DFT results

[r²SCAN] hcp Cd (P63/mmc): volume per atom = 21.8 Å^3/atom; vs lab value: volume 21.59 Å³/atom (diffraction)
[r²SCAN+rVV10] Sr3HfBi5 (P63/mcm): formation energy = -0.73 eV per atom